First-principles data

antifluorite Mg₂Si, (001)-plane biaxial strain: -1.5% | SevenNet-l3i5 (machine-learned potential) | atomic volume 21.1 Å3/atom; vs measured: unstrained Mg2Si (Fm-3m): volume 21.22 Å³/atom (diffraction)
Rb₈CdBr₁₀F₄₀ in I422 | r2SCAN+rVV10 | atomic volume 18.2 Å3/atom
Al6PN5 in P31m | GGA-PBE | atomic volume 11.9 Å3/atom
BaSi₂Se₅ in Pnma | r2SCAN+rVV10 | atomic volume 26.4 Å3/atom
IrPtBeB2 in P4/nmm | r²SCAN | atomic volume 10.3 Å3/atom
layered LiCoO₂, at 10 gigapascals | GGA-PBEsol | atomic volume 7.5 Å3/atom; vs measured: LiCoO2 (R-3m) at ambient pressure: volume 8.06 Å³/atom (diffraction)
rock-salt HgO | r2SCAN+rVV10 | atomic volume 14.1 Å3/atom; vs measured: HgO (Imm2): volume 16.13 Å³/atom (diffraction)
CaZnO2 in P3m1 | GGA-PBE | atomic volume 15.0 Å3/atom
TbIrGe2 in Immm | r²SCAN | atomic volume 19.0 Å3/atom; vs measured: volume 18.68 Å³/atom (diffraction)
PaPtP in P-6m2 | r²SCAN | atomic volume 19.0 Å3/atom
Nd₄Ti₄O₉Se₅ in P4/mmm | r²SCAN | atomic volume 17.4 Å3/atom
K₃Nb₃W₂O₁₅ (potassium niobium tungsten oxide) in Cmm2 | r²SCAN | atomic volume 13.4 Å3/atom
Zr₇P₆Te₂ in P-3m1 | r2SCAN+rVV10 | atomic volume 20.6 Å3/atom
zinc-blende BN, -1% [110] uniaxial strain | SevenNet-0 (machine-learned potential) | atomic volume 5.9 Å3/atom; vs measured: unstrained BN (F-43m): volume 5.91 Å³/atom (diffraction)
NaNiF4 in I4/mcm | r2SCAN+U | atomic volume 11.6 Å3/atom
CuBe₃ intermetallic in P6₃/mmc | r²SCAN | atomic volume 8.8 Å3/atom
Ca₂Ag₂Sn₂Te₅ (calcium silver tin telluride) in P-3m1 | r2SCAN+rVV10 | atomic volume 29.9 Å3/atom
KO3Br in R3m, +2.4% biaxial strain in the (0001) plane | GGA-PBEsol | atomic volume 17.0 Å3/atom; vs measured: unstrained KO3Br (R3m): volume 16.95 Å³/atom (diffraction)
SiAsH in R3 | r²SCAN | atomic volume 18.6 Å3/atom
ordered Rb₀.₅Li₀.₅Br in Cmcm | r²SCAN | atomic volume 31.6 Å3/atom; vs measured: volume 31.56 Å³/atom (diffraction)
rhombohedral PbZrO₃ in R3c | r²SCAN | atomic volume 14.6 Å3/atom; vs measured: PbZrO3 (Pbam): volume 14.25 Å³/atom (300 K, diffraction)
NaNi₂O₄ (sodium nickel oxide) in P2₁/m | r²SCAN | atomic volume 10.9 Å3/atom
Li4Bi2O5 in P2/c | r²SCAN | atomic volume 12.8 Å3/atom
tetragonal WSi2 in I4/mmm | rev-vdW-DF2 | atomic volume 13.7 Å3/atom; vs measured: volume 13.48 Å³/atom (diffraction)
Li in Im-3m, at 1 gigapascals | GGA-PBEsol | atomic volume 19.0 Å3/atom; vs measured: Li (Im-3m) at ambient pressure: volume 21.61 Å³/atom (293 K, diffraction)
Cm3Pd2Ga5Al4 in C2/m | r²SCAN | atomic volume 19.0 Å3/atom
LiTa₂W₂B₅ (lithium tantalum tungsten boride) in P-1 | GGA-PBE | atomic volume 10.6 Å3/atom
rock-salt CaSe in Fm-3m | PET-OMat-S (machine-learned potential) | atomic volume 26.6 Å3/atom
KAuI₄ (potassium gold iodide) in I4/mcm | r2SCAN+rVV10 | atomic volume 40.1 Å3/atom; vs measured: KAuI4 (P21/c): volume 38.89 Å³/atom (diffraction)
KBaTa₂O₆ (potassium barium tantalum oxide) in Fm-3m | GGA-PBE | atomic volume 13.5 Å3/atom
PtTe (platinum telluride) in P4₂/mmc | PET-OMAD-S (machine-learned potential) | atomic volume 26.3 Å3/atom; vs measured: PtTe (P63/mmc): volume 19.93 Å³/atom (diffraction)
NiTaTe2 in Pmna | r2SCAN+rVV10 | atomic volume 22.6 Å3/atom